When Ba2Cr3As2O2 (I4/mmm) is calculated with r²SCAN, the vibrational entropy (50 K) is 28.8 J/(mol K), the vibrational entropy (100 K) is 93.6 J/(mol K), the vibrational entropy (200 K) is 204.3 J/(mol K), the vibrational entropy (298 K) is 282.6 J/(mol K), the vibrational entropy (600 K) is 432.0 J/(mol K) and the vibrational entropy (1000 K) is 544.5 J/(mol K). We ran r²SCAN on Au3 In3 Sr1 (Pmmn) and found that its electrons part of heat capacity is 1.4 J/(mol K). When Pd1 Ta1 (P4/nmm) is calculated with PBEsol+DMFT, the electronic heat capacity coefficient γ is 2.248 mJ/(mol K²). When Ni1 Ti1 (P2₁/m) (+3.6% shear deformation between [100] and [010]) is calculated with PBEsol+DMFT, the electronic heat capacity coefficient γ is 2.834 mJ/(mol K²). When Ba4AsSBr2 (P2/m) is calculated with r²SCAN+rVV10, the energy above hull is 0.0 meV/atom, the cohesive energy is 4.30 eV/atom, the states at Fermi level is 0.30 per eV per atom, the unenhanced Sommerfeld coefficient is 5.60 mJ/(mol K²) and the density is 4.76 g/cm³. We ran r²SCAN on Al2 La5 Sn1 (I4/mcm) and found that its energy above hull is 5 meV/atom, its cohesive energy is 4.28 eV/atom, its states at Fermi level is 0.75 per eV per atom, its unenhanced Sommerfeld coefficient is 14.24 mJ/(mol K²), its density is 5.63 g/cm³ and its formation energy with spin-orbit coupling is -0.516 eV/atom. We ran r²SCAN, harmonic on CoMn4N5 (I4/m) and found that its ratio of the lowest phonon gap's upper edge to its lower (1 if there is no gap) by r2SCAN is 1, its zero-point energy by r2SCAN is 60.6 meV per atom, its vibrational entropy at 298 K by r2SCAN is 184 J/(mol K) and its harmonic heat capacity per volume at 298 K by r2SCAN is 3.76 MJ/(m³·K). When Pd1 Pt3 Sr2 Zn4 (P4̄m2) is calculated with r²SCAN, the energy above hull is 0.0 meV/atom, the cohesive energy is 3.80 eV/atom, the states at Fermi level is 0.31 per eV per atom, the unenhanced Sommerfeld coefficient is 7.2 mJ/(mol K²), the density is 9.64 g/cm³ and the formation energy with spin-orbit coupling is -0.711 eV/atom. We ran r²SCAN on Ca1 Cu5 Ge2 (Immm) and found that its energy above hull is 95 meV/atom, its cohesive energy is 3.83 eV/atom, its states at Fermi level is 0.35 per eV per atom, its unenhanced Sommerfeld coefficient is 6.72 mJ/(mol K²) and its density is 6.79 g/cm³. When Hf2 Si4 Ti3 (P2₁/c) is calculated with r²SCAN, harmonic, the ratio of the lowest phonon gap's upper edge to its lower (1 if there is no gap) by r2SCAN is 1.11, the zero-point energy by r2SCAN is 48.7 meV per atom and the vibrational entropy at 298 K by r2SCAN is 212.4 J/(mol K). When ScHfCuZn (P4mm) is calculated with r²SCAN, the energy above hull is 59 meV/atom, the cohesive energy is 4.17 eV/atom, the states at Fermi level is 0.84 per eV per atom, the unenhanced Sommerfeld coefficient is 7.92 mJ/(mol K²), the density is 8.37 g/cm³ and the formation energy with spin-orbit coupling is -0.234 eV/atom. We ran PBEsol+DMFT on Al2 Co1 Pt2 (I4/mmm) (constrained to the Ru₂CoAl₂ lattice) and found that its electronic heat capacity coefficient γ is 65.90 mJ/(mol K²). We ran r²SCAN+DMFT at 600 K with a fixed double counting on Bi2 Hf6 Ni1 (P6̄2m) and found that its magnetic ions' share of the states at the poorer edge of the gap by DMFT, taken as 0 if there is no gap or a wide band sets it is 0.00 % and its electronic heat capacity coefficient by DMFT is 12.06 mJ/(mol K²). When Sr2Ga3Al (Fmmm) is calculated with r²SCAN, the energy above hull is 3 meV/atom, the cohesive energy is 3.14 eV/atom, the states at Fermi level is 0.42 per eV per atom, the unenhanced Sommerfeld coefficient is 5.94 mJ/(mol K²) and the density is 4.34 g/cm³. We ran r²SCAN on Ca2RhAs2 (C2/m) and found that its energy above hull is 85 meV/atom, its cohesive energy is 4.13 eV/atom, its states at Fermi level is 0.39 per eV per atom, its unenhanced Sommerfeld coefficient is 4.60 mJ/(mol K²) and its density is 5.13 g/cm³. When Ca3 Ni2 Sn7 (Cmmm) is calculated with r²SCAN, the energy above hull is 31 meV/atom, the cohesive energy is 3.64 eV/atom, the states at Fermi level is 0.47 per eV per atom, the unenhanced Sommerfeld coefficient is 13.4 mJ/(mol K²), the density is 6.13 g/cm³ and the formation energy with spin-orbit coupling is -0.441 eV/atom. When Ni1 Ta4 (Fmmm) is calculated with PBEsol+DMFT, the electronic heat capacity coefficient γ is 12.765 mJ/(mol K²). We ran r²SCAN on Mo1 Ru7 (P6̄m2) and found that its isochoric heat capacity (50 K) is 29.6 J/(mol K), its isochoric heat capacity (100 K) is 109.6 J/(mol K), its isochoric heat capacity (200 K) is 169.6 J/(mol K), its isochoric heat capacity (298 K) is 184.8 J/(mol K), its isochoric heat capacity (600 K) is 196.0 J/(mol K) and its isochoric heat capacity (1000 K) is 198.4 J/(mol K). When ScHfZnIn (P4mm) is calculated with r²SCAN, the energy above hull is 65 meV/atom, the cohesive energy is 3.90 eV/atom, the states at Fermi level is 0.46 per eV per atom, the unenhanced Sommerfeld coefficient is 4.36 mJ/(mol K²), the density is 8.44 g/cm³ and the formation energy with spin-orbit coupling is -0.338 eV/atom. When InGaSeS2 (Cmc21) is calculated with r²SCAN+rVV10, the vibrational entropy (50 K) is 20.5 J/(mol K), the vibrational entropy (100 K) is 57.5 J/(mol K), the vibrational entropy (200 K) is 120.0 J/(mol K), the vibrational entropy (298 K) is 164.0 J/(mol K), the vibrational entropy (600 K) is 247.0 J/(mol K) and the vibrational entropy (1000 K) is 310.0 J/(mol K). When Mg1 Ni2 Si1 (P6₃/mmc) is calculated with r²SCAN, the energy above hull is 83 meV/atom, the cohesive energy is 4.34 eV/atom, the states at Fermi level is 0.54 per eV per atom, the unenhanced Sommerfeld coefficient is 5.12 mJ/(mol K²) and the density is 5.35 g/cm³. We ran PBEsol+DMFT on Al2 Co1 Ir1 (P4/mmm) and found that its electronic heat capacity coefficient γ is 5.488 mJ/(mol K²). We ran r²SCAN on aluminum nitride (AlN) and found that its volume at 300 K is 10.50 Å³/atom, its density at 300 K is 3.24 g/cm³, its static bulk modulus is 210 GPa, its bulk modulus at 0 K is 205 GPa, its bulk modulus at 300 K is 204 GPa and its heat capacity at constant pressure at 300 K is 30.2 J/(mol K). In experiments on it, the volume is 10.43 Å³/atom (diffraction), the density is 3.3 g/cm³ (ceramic, AlN > 97%), the bulk modulus is 210 GPa (wurtzite, derived from measured elastic constants) and the heat capacity is 30.6 J/(mol K) (ceramic). When Ga1 N1 Sc2 Zr1 (P4/mmm) is calculated with r²SCAN, the energy above hull is 67 meV/atom, the cohesive energy is 5.46 eV/atom, the states at Fermi level is 0.46 per eV per atom, the unenhanced Sommerfeld coefficient is 5.35 mJ/(mol K²) and the density is 5.22 g/cm³. When Rh1 Ti6 Zn1 (Pm3̄) is calculated with r²SCAN, the energy above hull is 42 meV/atom, the cohesive energy is 4.65 eV/atom, the states at Fermi level is 0.82 per eV per atom, the unenhanced Sommerfeld coefficient is 15.36 mJ/(mol K²) and the density is 5.93 g/cm³. We ran r²SCAN on TiTa5Mn6 (Cmmm) and found that its energy above hull is 0.0 meV/atom, its cohesive energy is 5.45 eV/atom, its states at Fermi level is 0.40 per eV per atom, its unenhanced Sommerfeld coefficient is 11.3 mJ/(mol K²), its density is 12.74 g/cm³ and its formation energy with spin-orbit coupling is -0.143 eV/atom. When Ca5 P3 (P6₃/mcm) is calculated with r²SCAN, the energy above hull is 0.0 meV/atom, the cohesive energy is 3.84 eV/atom, the states at Fermi level is 0.05 per eV per atom, the unenhanced Sommerfeld coefficient is 0.96 mJ/(mol K²) and the density is 2.46 g/cm³. We ran r²SCAN on Ge2 K2 O6 Zn1 (C222₁) and found that its vibrational entropy (50 K) is 31 J/(mol K), its vibrational entropy (100 K) is 90 J/(mol K), its vibrational entropy (200 K) is 192 J/(mol K), its vibrational entropy (298 K) is 271 J/(mol K), its vibrational entropy (600 K) is 436 J/(mol K) and its vibrational entropy (1000 K) is 570 J/(mol K). When Au2 Ca1 F8 (P4/mcc) is calculated with r²SCAN, the isochoric heat capacity (50 K) is 64 J/(mol K), the isochoric heat capacity (100 K) is 126 J/(mol K), the isochoric heat capacity (200 K) is 197 J/(mol K), the isochoric heat capacity (298 K) is 229 J/(mol K), the isochoric heat capacity (600 K) is 261 J/(mol K) and the isochoric heat capacity (1000 K) is 270 J/(mol K). When trimanganese silicide (Mn₃Si) (Pm3̄n) is calculated with PBEsol+DMFT, the electronic heat capacity coefficient γ is 36.424 mJ/(mol K²). As measured, Mn3Si (Fm-3m) has a Sommerfeld coefficient of 68.8 mJ/(mol K²) (roughly, at low temperatures, from the heat capacity, on a polycrystal). We ran PBEsol+DMFT on C3 Si1 Ta1 Ti1 (Imm2) and found that its electronic heat capacity coefficient γ is 3.828 mJ/(mol K²). When Co1 Ti2 Zn2 (I4/mmm) is calculated with r²SCAN, the energy above hull is 117 meV/atom, the cohesive energy is 3.63 eV/atom, the states at Fermi level is 0.61 per eV per atom, the unenhanced Sommerfeld coefficient is 7.25 mJ/(mol K²) and the density is 6.61 g/cm³.